DFT results

zinc-blende MgTe, +1% biaxial strain in the (110) plane, other dimensions held / GW (G0W0 from PBE) / calculated smallest valence-to-conduction band gap at the same k-point 3.571 eV; vs expt.: unstrained MgTe (F-43m): band gap 3.5 eV (quoted in the Experimental column of Table 1)
Nb12InAl3 in Pmmm / r2SCAN / enthalpy of formation -0.18 eV per atom